Comparing methods with experiment: band gap

Cr3Si-type Ta3Si. Experiment gives 0 eV (A15, a metal, no gap). Calculations give 0.00 eV with LDA, 0.00 eV with r2SCAN+D3(BJ)-ATM+SOC, 0.00 eV with r²SCAN, 0.00 eV with PBE, 0.00 eV with HSE06, 0.00 eV with PBEsol, 0.00 eV with optB88-vdW and 0.00 eV with AM05.

monoclinic GeAs (C2/m). In the lab it is 0.8 eV (monoclinic layered, single crystal, 77 K, scanning tunnelling spectroscopy). Calculations give 0.20 eV with LDA, 0.94 eV with HSE06, with r2SCAN's spin-orbit correction, 0.95 eV with HSE06, 1.36 eV with QSGW, 0.74 eV with r2SCAN+D4, 0.49 eV with SCAN+rVV10, 1.18 eV with HISS and 0.19 eV with optB88-vdW.

Cs2Hg3Se4 (Ibam). Measurements give 2.1 eV. Calculations give 1.22 eV with PBE, 2.76 eV with DD-RSH-CAM with spin-orbit coupling, 2.65 eV with an optimally tuned hybrid with spin-orbit coupling, 2.27 eV with HSE06, 1.76 eV with r2SCAN+rVV10 and 2.61 eV with G0W0 with spin-orbit coupling.

CsBi2 (Fd-3m). In the lab it is 0 eV (a metal, no gap). Calculations give 0.00 eV with PBE+D3, 0.00 eV with LDA, 0.00 eV with PBEsol, 0.00 eV with PBE+SOC, 0.00 eV with r²SCAN, 0.00 eV with SCAN, 0.00 eV with revPBE and 0.00 eV with r2SCAN+D4.

La3Rh4Pb13 (Pm-3n). Experiment gives 0 eV (Pr3Rh4Sn13 type, cP40, a metal, no gap). Calculations give 0.00 eV with r²SCAN.

NbTe4 (P4/mcc). In the lab it is 0 eV (metallic, no gap). Calculations give 0.00 eV with PBE, 0.00 eV with PBE0, 0.00 eV with TM, 0.00 eV with optB86b-vdW, 0.00 eV with PBEsol, 0.00 eV with HSE06, 0.00 eV with r²SCAN and 0.00 eV with PBEsol+SOC.

UIrGe (Pnma). In the lab it is 0 eV (a metal, no gap). Calculations give 0.00 eV with r2SCAN+rVV10, 0.00 eV with r²SCAN and 0.00 eV with PBE.

chalcopyrite AgInSe2 (I-42d). In the lab it is 1.24 eV (chalcopyrite, 300 K) and 1.18 eV. Calculations give 0.00 eV with BEEF-vdW, 0.38 eV with r²SCAN, 0.00 eV with PBE, 0.00 eV with PBEsol, 0.00 eV with LDA, 0.89 eV with HSE06, changed by as much as spin-orbit coupling changes the semilocal one, on the r2SCAN+rVV10 structure, 0.00 eV with PBEsol+D3(BJ)-ATM and 0.90 eV with mBJ.

La4Re6O19 (I23). In the lab it is 0 eV (KSbO3-type cubic, metallic, no gap). Calculations give 0.00 eV with r²SCAN and 0.00 eV with r2SCAN+rVV10.

U6Co (I4/mcm). Measurements give 0 eV (D2_c, a metal, no gap). Calculations give 0.00 eV with r²SCAN.

monoclinic wolframite ScNbO4. Measurements give 4.8 eV (optical gap, from a fit with excitons, not a Tauc plot, at room temperature, by diffuse reflectance, on a powder). Calculations give 4.18 eV with mBJ, 3.53 eV with PBEsol, 5.48 eV with G0W0 with spin-orbit coupling, 5.19 eV with GW (G₀W₀@PBE), 3.51 eV with LDA, 5.14 eV with HSE06, 5.27 eV with GW (G₀W₀@r2SCAN) and 5.24 eV with DD-PBE0.

Ag2CdGeS4 (Pna21). Measurements give 2.32 eV (orthorhombic, Pna2_1). Calculations give 1.31 eV with r2SCAN+rVV10, 2.00 eV with r2SCANh, 1.32 eV with r²SCAN, 2.01 eV with HSE06, 2.32 eV with DD-r2SCANH with spin-orbit coupling and 2.41 eV with an optimally tuned hybrid with spin-orbit coupling.

Zn3P2S8 (P-4n2). Experiment gives 3.12 eV (optical). Calculations give 2.72 eV with r2SCAN with spin-orbit coupling, on the r2SCAN structure, 4.12 eV with GW (G₀W₀@r2SCAN), 3.46 eV with HSE06, 4.29 eV with PBE0, 2.09 eV with LDA, 2.20 eV with PBEsol, 4.05 eV with DD-RSH-CAM with spin-orbit coupling, on the r2SCAN structure and 2.39 eV with PBE.

Sr2CuO3 (Immm). Experiment gives 1.5 eV (single-chain cuprate). Calculations give 0.00 eV with LDA, 0.00 eV with r²SCAN, 0.00 eV with PBE, 0.00 eV with WC, 0.00 eV with PBEsol, 0.00 eV with rev-vdW-DF2, 0.00 eV with optPBE-vdW and 0.00 eV with rMS-RPBEl.

trirutile CoTa2O6. In the lab it is 3.22 eV (trirutile, powder, UV-Vis diffuse reflectance). Calculations give 0.17 eV with PBEsol, 3.09 eV with GW (G₀W₀@r2SCAN), 3.88 eV with HSE06, 3.13 eV with r2SCAN+U, corrected for spin-orbit coupling, 3.78 eV with HSEsol, 1.71 eV with r²SCAN, 4.71 eV with PBE0 and 0.00 eV with LDA.

příbramite (CuSbSe2) (Pnma). Measurements give 1.05 eV (optical gap, orthorhombic, single crystal, solvothermally grown), 1.04 eV (optical gap, taken as an indirect gap, at an unstated temperature, by diffuse reflectance, on a powder) and 1.09 eV (approximate value). Calculations give 0.41 eV with RPBE+D3, 1.25 eV with HSE06+D3(BJ), 0.54 eV with PBE, 0.73 eV with r²SCAN, 0.42 eV with PW91, 0.21 eV with optB86b-vdW, 0.46 eV with PBEsol and 1.21 eV with HSE06.